Simulation summary

## monolayer WSSe (S side down) on Ti(11-20)
r2SCAN+rVV10 with HSE06 band edges results
remark: the sheet didn't stay whole; this method failed a lab check: a barrier's change between two contacts, against spectra
barrier height Φ_Bn: 0.849 eV
barrier height Φ_Bp: 1.08 eV

## LiTaO2 [P63/mmc], point defect V_Li
DFT-HSE06 results
(0/-1) acceptor level above the valence band: 0.05 eV
(0/-1) acceptor level below the conduction band: 2.64 eV

## Bi4In2S9 [P-3c1], point defect H_i
r2SCAN+rVV10 with HSE06 band edges results
(+1/-1) transition level above the valence band: 1.03 eV
(+1/-1) transition level below the conduction band: 0.23 eV

## Ti2MnNiPd2Al2 [P-4m2]
DFT-r2SCAN results
stiffness coefficient c11: 297 GPa
stiffness coefficient c12: 97.9 GPa
stiffness coefficient c13: 148 GPa
stiffness coefficient c33: 247 GPa
stiffness coefficient c44: 102 GPa
stiffness coefficient c66: 60.0 GPa

## YAg7Zn5 [Imm2]
DFT-r2SCAN results
spectral reflectance R(λ) at 450 nm: 64 %
spectral reflectance R(λ) at 550 nm: 75 %
spectral reflectance R(λ) at 633 nm: 78 %
spectral reflectance R(λ) at 650 nm: 78 %

## HfZr2N4 [Pnma]
r2SCANh results
computed minimum direct band gap: 1.26 eV
computed E_g^SOC: 1.18 eV
ρ_calc: 8.29 g/cm³
decomposition energy (negative if stable): 80 meV per atom

## Sr4Ir2Zn3 [C2/m]
DFT-r2SCAN results
Bader volume averaged over Sr sites: 26.0 Å³
Bader volume averaged over Ir sites: 31.0 Å³
Bader volume averaged over Zn sites: 25.1 Å³

## distrontium stannate [Cmce], point defect Sr_i
DFT-HSE06 results
remark: further charges may be stable
(+2/+1) double donor level above the valence band: 4.53 eV
(+2/+1) double donor level below the conduction band: 0.08 eV
(+1/0) donor level above the valence band: 4.59 eV
(+1/0) donor level below the conduction band: 0.02 eV

## rhombohedral boron nitride, -2% uniaxial strain along [11-20]
r2SCAN+rVV10 results
strain energy: 10.25 meV per atom
uniaxial tensile stress (negative in compression): -18.66 GPa

## Ti3B4 [Immm]
DFT-r2SCAN results
upper limit of the phonon spectrum: 841 cm-1
DOS-weighted average phonon frequency ω_av: 481 cm-1
Debye temperature from the first moment of the phonon density of states: 923 K
max. phononic bandgap width: 93 cm-1
zero-point energy: 89.5 meV per atom
specific heat c_v at 298 K: 0.607 J g⁻¹ K⁻¹

## ScRhO3 [P21/c], (001) surface, ending in half a plane of O over Sc, Sc, 2 O, 2 O, 4 Rh, 2 O, 2 O, Sc, Sc and 4 O, from the bulk band edges
DFT-r2SCAN results
surface EA: 3.35 eV

## Sr3InRhO6 [R-3c]
DFT-r2SCAN results
frequency of the most intense Raman mode: 462 cm-1
area % of the strongest Raman peak: 49
scattering efficiency of the strongest Raman line: 310 ×10⁻⁹ per cm per sr
total Raman scattering efficiency: 620 ×10⁻⁹ per cm per sr
average electronic contribution to the dielectric constant: 4.52

## La2Ir3GaAl4 [P-4m2]
DFT-r2SCAN results
D(E_F) with spin-orbit interaction: 0.66 per eV per atom

## Pb4Zr3TiO12 [Pm]
r2SCAN shifted to the HSE06 gap results
RI (long-wavelength limit): 2.33
electronic dielectric constant: 5.41
real part of the complex refractive index at 589 nm: 2.41
optical birefringence (λ → ∞): 0.046
optical birefringence at 589 nm: 0.055
Abbe's number: 22

## barium zinc diphosphate [P-1], point defect O_i
DFT-HSE06 results
remark: further charges may be stable
(+1/0) donor level above the valence band: 1.24 eV
(+1/0) donor level below the conduction band: 5.26 eV
(0/-2) transition level above the valence band: 2.96 eV
(0/-2) transition level below the conduction band: 3.55 eV

## UPS [I4/mmm]
HISS results
largest local spin magnetic moment μ_spin: 1.848 μ_B
experiment: UPS (ZrSiS type, P4/nmm): ordered moment 1.6 μB (for U)

## CdZn3S3Te [Cm], neutral Te interstitial, 32-atom cell
DSH results
computed maximum bandgap in the neighbourhood of the Fermi energy: 1.695 eV
computed E_gap (HOMO-LUMO): 1.695 eV

## EuBi3O4Br4 [P4mm]
r2SCAN+rVV10 results
absolute value of the spin moment μ_S at the Eu site (SOC included): 6.01 μ_B
total spin moment (SOC included): 5.98 μB per formula unit

## Sc5Ga3 [P63/mcm]
DFT-r2SCAN results
interband contribution to ε_2 at 3 eV: 8.6
interband contribution to ε_2 at 5 eV: 10

## K2HgSnSe4 [I-42m]
r2SCAN+rVV10 results
n-type DOS effective mass: 0.84 m0
N_C (300 K): 1.9e+19 cm^-3
energy separation to the next conduction band: 1.06 eV
hole effective mass m_p*: 1.2 m0
density of states effective mass of holes: 3.1 m0
N_v at 300 K: 1.4e+20 cm^-3

## Hf0.63Ta0.19Y0.12Si0.06Ox glass
r2SCAN+rVV10 results
remark: a learned potential made the glass
high-frequency dielectric constant ε_∞: 4.23
static dielectric constant κ: 18.7

## Np2O3Cl4 [P-1]
r2SCAN+rVV10 shifted to the HSE06 gap results
RI (long-wavelength limit): 2.21
electronic dielectric constant: 4.90
real part of the complex refractive index at 589 nm: 2.38
optical birefringence (λ → ∞): 0.076
optical birefringence at 589 nm: 0.099
direct absorption onset at α = 1 μm⁻¹: 2.53 eV

## Mg2ZrMoN4 [P2/m]
DFT-r2SCAN results
density of states N(E) averaged over approximately E_F ± 0.2 eV: 0.407 states/eV per atom

## Dy2MgGe2 [P4/mbm]
DFT-r2SCAN results
remark: metallic, and in good metals electrons carry most of the heat
κ_e (Wiedemann–Franz, 300 K): 20 W/mK
bulk-to-shear modulus ratio: 1.28
longitudinal elastic wave velocity (v_l): 4.69 km/s
transverse elastic wave velocity v_t: 2.91 km/s
average acoustic velocity: 3.20 km/s
θ_Debye: 340 K
minimum phonon thermal conductivity: 0.74 W/mK

## CaSbSe2F [P4/nmm]
DFT (LDA) results
mean atomic volume: 21.7 Å3/atom

## Ni2Cu(001) surface [C2/c], 8.1 Å film
HSEsol results
remark: doubtful: the cells may be in different spin or electronic states, so their differences needn't come from the stated change
net magnetization: 0.57 μ_B/atom

## C10H8Br2CdI2N2 [P21/c]
r2SCAN+rVV10 results
Br quadrupolar coupling constant C_Q (absolute value): 573 MHz
highest zero-field quadrupole resonance frequency of the Br nuclei: 287 MHz

## Bi2MgS4 [Pnma], (100) surface
DFT-r2SCAN results
specific surface energy: 0.26 J/m²

## titanium aluminium carbide 312 [P63/mmc]
DFT-r2SCAN results
coefficient of thermal expansion (CTE) in the a direction at 300 K: 6.5 10⁻⁶/K
linear thermal expansion coefficient α_b at 300 K: 6.5 10⁻⁶/K
linear thermal expansion coefficient along the c axis at 300 K: 6.5 10⁻⁶/K
experiment: linear thermal expansion coefficient 8.3 10⁻⁶/K (powder, in the basal plane, 298 to 1073 K, high-temperature X-ray diffraction), linear thermal expansion coefficient 11.1 10⁻⁶/K (powder, along c, 298 to 1073 K, high-temperature X-ray diffraction)

## Li2TiBr6 [P-31m]
vdW-DF-C09 results
E_f: -1.90 eV atom⁻¹

## CdZnCl4 [C2/m]
r2SCAN+SOC results
spin splitting ΔE_VB: 0.00 meV
spin-splitting coefficient α_VB: 0.00 eV Å
magnitude of the conduction-band spin splitting: 0.00 meV
k-linear conduction-band spin-splitting coefficient: 0.00 eV Å

## Al2Ge4O11 [P-1]
r2SCAN+rVV10 results
ρ_calc: 5.01 g/cm³
decomposition energy (negative if stable): 145 meV per atom
atomisation energy per atom: 5.43 eV atom⁻¹